First-principles data

Q: What does r2SCAN+U give for NbVF6 (Fm-3m)?
A: The energy above the ground-state hull is 11 meV/atom and the density is 3.26 g cm⁻³.

Task: estimate the r2SCAN result for the neutral point defect V_{Y} in pyrochlore yttrium ruthenate (yttrium chemical potential at its upper limit).
Answer: energy of formation 9.2 eV

Task: estimate the r2SCAN result for tetragonal Hf2GeN4 (I-42d, no. 122) (under uniaxial strain of -2.4% in the [001] direction) (remark: without LO-TO splitting).
Answer: highest phonon wavenumber at q = 0 (without LO–TO splitting) 805 1/cm

Q: What does r2SCAN give for a (112)-oriented surface of orthorhombic thallic fluoride (TlF3) (Immm, no. 71)?
A: The specific surface energy is 0.3 J m-2.

Task: estimate the HSE06 result for triclinic C9H11BrN2O3 (P-1, no. 2).
Answer: computed direct gap E_g^dir 4.29 eV and computed band gap including spin-orbit coupling 4.24 eV

Task: estimate the r2SCAN+SOC result for In2Te3 (Cm).
Answer: valence-band spin splitting Δ_v 120 meV, CB spin splitting 24 meV and conduction-band spin-splitting coefficient α 0.58 eV Å

Task: estimate the r2SCAN result for CuMg2(AsO4)2 (P-1) (at 600 K).
Answer: κ_ph ∥ a 6.7 W/(m K), lattice thermal conductivity along [010] 5.4 W/(m K) and c-axis phonon thermal conductivity k_ph 4.7 W/(m K)

Task: estimate the r2SCAN result for monoclinic Sc2Co2Ga3 (C2/m, no. 12).
Answer: volume per atom 15 Å³/atom

Task: estimate the r2SCAN+U result for AlVO3 (P-1).
Answer: stiffness coefficient c45 -0.1 GPa, stiffness coefficient c46 18.5 GPa and stiffness coefficient c56 -9.2 GPa

Q: What does r2SCAN+rVV10 give for hexagonal Ba4IrCuZn2 (P-6m2, no. 187) (remark: metallic, and in good metals electrons carry most of the heat)?
A: The Pugh's ratio B/G is 3.34, the longitudinal sound velocity v_L is 2.28 km s⁻¹, the transverse sound velocity is 1.05 km s⁻¹, the mean sound speed is 1.19 km s⁻¹, the Debye temperature is 107 K and the minimum lattice thermal conductivity κ_min is 0.22 W/(m K).

Task: estimate the r2SCAN result for monoclinic Fe2Ni3Ir5 (C2/m, no. 12).
Answer: largest spin magnetic moment in an atom-centered sphere 3.19 μ_B

Q: What does non-SCC DFTB (tight binding) give for 27R-carborundum (R3m, no. 160) (under uniaxial strain of -1.5% in the [1-100] direction)?
A: The strain energy is 3.419 meV/atom and the uniaxial stress (tension positive) is -7.029 GPa.

Q: What does r2SCAN+rVV10 give for monoclinic Ba2In3PaTe6 (C2/m, no. 12)?
A: The 5f orbital population per Pa atom (occupied states) is 1.7, the DOS-weighted average of E − E_VBM over occupied Pa 5f states is -1.18 eV, the 5s orbital population per Te atom (occupied states) is 1.7, the DOS-weighted average of E − E_VBM over occupied Te 5s states is -10.62 eV, the 5p orbital population per Te atom (occupied states) is 4.6 and the DOS-weighted average of E − E_VBM over occupied Te 5p states is -2.19 eV.

Task: estimate the r2SCAN result for tetragonal NbRhPtCu (I-4m2, no. 119).
Answer: L* 79, colour parameter a* 0.00, b* 0.00 and CIE 1976 a,b chroma 1

Task: estimate the r2SCAN+D4 result for rhombohedral ordered Ca2NCl0.5I0.5 (R-3m, no. 166) (remark: doubtful: it includes the strain energy of another functional's geometry).
Answer: E_form -1.7 eV atom⁻¹

Task: estimate the r2SCAN+rVV10 result for α-Cs2CdI4 (P21/m).
Answer: shear modulus G 4.1 GPa, elastic modulus (E) 10.9 GPa, lateral contraction ratio ν 0.33, density 4.43 g cm⁻³, bulk modulus under hydrostatic loading 10.2 GPa and universal anisotropy index A^U 4.4

Q: What does PET-MAD-S 1.6 (machine-learned potential) give for monoclinic YZrSn2 (Pm, no. 6)?
A: The volume per atom is 25 Å³/atom.

Task: estimate the HSE06 result for rocksalt rubidium bromide.
Answer: computed E_g 5.4 eV
Measurements on it find a band gap of 7.2 eV (rock salt, mostly low-temperature values).

Task: estimate the r2SCAN result for monoclinic Ba5Zn2(BO3)4F2 (C2/c, no. 15).
Answer: stiffness coefficient c11 146 GPa, stiffness coefficient c12 63.4 GPa, stiffness coefficient c13 43.1 GPa, stiffness coefficient c22 90.4 GPa, stiffness coefficient c23 53.1 GPa and stiffness coefficient c33 88.9 GPa

Q: What does HSE06+D3 give for rhombohedral LaHBrI (R3m, no. 160) (2 GPa)?
A: The lowest ω_opt(Γ) (< 0 if imaginary) is 87.54 1/cm.

Q: What does r2SCAN give for orthorhombic HfRh6Al5 (Cmmm, no. 65)?
A: The N(E_F) including spin-orbit coupling is 0.30 per eV per atom and the E_coh with spin-orbit coupling is 5.74 eV atom⁻¹.

Task: estimate the r2SCAN+U shifted to the HSE06 gap result for TlSr2MnO5 (P4/mmm).
Answer: refractive index in the long-wavelength limit 2.32, ε_inf 5.37, refractive index n (λ = 589 nm) 2.52, long-wavelength birefringence 0.257, birefringence value (Δn) at λ = 589 nm 0.404 and lowest photon energy with direct absorption coefficient α_dir ≥ 1 μm⁻¹ 2.99 eV

Q: What does r2SCAN give for hexagonal Sc2AsSe (P63/mmc, no. 194) (remark: metallic, and in good metals electrons carry most of the heat)?
A: The electronic contribution to the thermal conductivity at 300 K (Wiedemann–Franz law) is 28 W/(m K), the Pugh's ratio B/G is 1.51, the longitudinal sound velocity v_L is 5.85 km s⁻¹, the transverse sound velocity is 3.47 km s⁻¹, the mean sound speed is 3.84 km s⁻¹, the Debye temperature is 417 K and the minimum lattice thermal conductivity κ_min is 0.95 W/(m K).

Q: What does r2SCAN give for cubic CuGa2 (Fm-3m, no. 225) (spin-orbit: if heavy)?
A: The electrical resistivity of a square nanowire 8 nm wide at 300 K (r2SCAN, with any SOC correction) is 13.6 uOhm cm.

Q: What does r2SCAN give for cubic CrMnFeSi (F-43m, no. 216)?
A: The absorption cross section per unit volume of a small sphere in water from 400 to 700 nm is 6.1 μm²/μm³ and the absorption cross section per unit volume of a small sphere in water from 700 to 1350 nm is 2.6 μm²/μm³.

Q: What does r2SCAN give for a (010)-oriented surface of orthorhombic NbNi2Cu2 (Cmcm, no. 63) (spin-unpolarized)?
A: The E_vac − E_F is 5.0 eV.

Task: estimate the HSE06 result for monoclinic Ba2AlSbAs (P21/m, no. 11).
Answer: computed E_g 0.0 eV

Task: estimate the PET-MAD-S 1.6 (machine-learned potential) result for monoclinic Nb2S3 (P21/m, no. 11).
Answer: Θ_D (elastic) 356.7 K

Q: What does r2SCAN+U shifted to the HSE06 gap give for monoclinic Cs2VOF4·H2O (C2/c, no. 15)?
A: The lowest photon energy with direct absorption coefficient α_dir ≥ 1 μm⁻¹ is 6.84 eV, the computed onset energy in excess of the band gap E_g is 2.65 eV, the lowest photon energy with direct absorption coefficient α_dir ≥ 10 μm⁻¹ is 6.89 eV, the direct-transition absorption coefficient α(589 nm) is 0.00 per μm and the ideal solar cell efficiency for a 0.5 μm thick absorber with direct absorption only is 0.0 %.

Task: estimate the r2SCAN+rVV10 result for triclinic Fe(C4H4N8)(SCN)2·2H2O (P-1, no. 2).
Answer: √⟨u²⟩ per Cartesian component for Fe at 0 K 0.042 Å, √⟨u²⟩ per Cartesian component for C at 0 K 0.065 Å, √⟨u²⟩ per Cartesian component for O at 0 K 0.069 Å, √⟨u²⟩ per Cartesian component for N at 0 K 0.062 Å, √⟨u²⟩ per Cartesian component for H at 0 K 0.137 Å and √⟨u²⟩ per Cartesian component for S at 0 K 0.066 Å

Task: estimate the HSE06 result for trigonal K2SnAs2S6 (P-3, no. 147).
Answer: computed direct gap E_g^dir 2.22 eV, computed band gap including spin-orbit coupling 1.93 eV and computed SOC-corrected minimum direct gap 2.22 eV
Measurements on it find a band gap of 1.89 eV (powder, diffuse reflectance).

Task: estimate the r2SCAN+rVV10 result for monoclinic Rb2Sc2NpSe6 (C2/m, no. 12).
Answer: minimum Sc–Se interatomic distance 2.73 Å, minimum Np–Se interatomic distance 2.81 Å and minimum Rb–Se interatomic distance 3.38 Å